r²SCAN+rVV10 run on amorphous Si93Sr7 oxide (remark: a learned potential made the glass; the cells have voids) finished: mean Born charge (O) = -1.63 e, mean Born charge (Si) = 3.18 e, mean Born charge (Sr) = 2.37 e
r2SCAN meta-GGA run on Zr5N6 in C2/m finished: nearest neighbours (Zr–N) = 2.18 Å
PET-OMAD-S+D3(BJ) (machine-learned potential) run on trigonal Se in P3121, -3% biaxial strain in the (0001) plane (remark: doubtful: it relaxed to a cell whose proportions differ from the given one's by over 8%) finished: energy relative to the unstrained cell = 6.962 meV/atom, mean in-plane stress, positive in tension = -1.823 GPa
r2SCAN meta-GGA run on Li4OCl2 in I4/mmm (remark: without LO-TO splitting) finished: highest zone-center phonon frequency = 600 cm⁻¹
r2SCAN meta-GGA run on MoCrP2 in Imm2 finished: electrons per atom (filled shells, Mo 4d) = 5.5, band centre from the Fermi level (filled shells, Mo 4d) = -3.23 eV, electrons per atom (filled shells, Cr 3d) = 5.2, band centre from the Fermi level (filled shells, Cr 3d) = -2.42 eV, electrons per atom (filled shells, P 3p) = 3.5, band centre from the Fermi level (filled shells, P 3p) = -4.55 eV
r2SCAN meta-GGA run on Os3Nd2SrSi9 in Cm (remark: 4f moments left out) finished: net magnetic moment = 0.00 μB per atom
DFT (PBEsol) run on α-PbO2-type GeO2 finished: computed band gap = 1.90 eV [lab value: GeO2 (rutile, P42/mnm): band gap 4.68 eV (10 K, optical absorption)]
MACE-MPA-0 (machine-learned potential) run on GaAl2InBAs5 in Cm, under biaxial strain of +2% in the (001) plane finished: lowest optical phonon at the zone centre (negative if imaginary) = 53.49 cm⁻¹
r2SCAN meta-GGA run on Pt12Mg3Si in P4/mmm finished: permittivity at 633 nm (ε1) = 0.29, permittivity at 633 nm (ε2) = 36
r2SCAN meta-GGA run on FeTi4Sb2 in I4/mcm finished: field gradient Vzz (Ti) = 2.62 ×10²¹ V/m², field gradient's asymmetry (Ti) = 0.24, quadrupole coupling size (Ti) = 15.6 MHz, highest NQR line (Ti) = 3.33 MHz, field gradient Vzz (Fe) = 2.74 ×10²¹ V/m², field gradient's asymmetry (Fe) = 0.00
r²SCAN+U and HSE06 run on CrGaNiO4 in Imma finished: strongest infrared line = 488 cm-1, strongest infrared line's intensity = 934 km/mol, total infrared intensity = 4354 km/mol, highest polar longitudinal frequency = 751 cm-1
r2SCAN meta-GGA run on Zn2CuPd4Y in R-3m finished: field gradient Vzz (Y) = -5.20 ×10²¹ V/m², field gradient's asymmetry (Y) = 0.00, field gradient Vzz (Cu) = -0.90 ×10²¹ V/m², field gradient's asymmetry (Cu) = 0.00, quadrupole coupling size (Cu) = 4.79 MHz, highest NQR line (Cu) = 2.39 MHz
r2SCAN meta-GGA run on Be2La2O5 in C2/c finished: electron Frohlich coupling = 5.19, electron polaron binding = 308 meV, hole Frohlich coupling = 4.58, hole polaron binding = 269 meV, mean longitudinal polar phonon = 55 meV
r2SCAN meta-GGA run on Al2Zn3Te6 in R3 finished: formation energy = -0.56 eV per atom
r2SCAN meta-GGA run on BiInAcSb in P21/m finished: shear modulus = 26 GPa, Young's modulus = 67 GPa
HSE06 hybrid DFT run on B in place of Ge at the interface of NiGe(101) on Ge(111), 1.79×10¹⁴ per cm² (remark: the Fermi level reaches a band edge; an idealized interface; the same calculation in r2SCAN failed its lab check) finished: electron barrier = 0.74 eV, hole barrier = 0.01 eV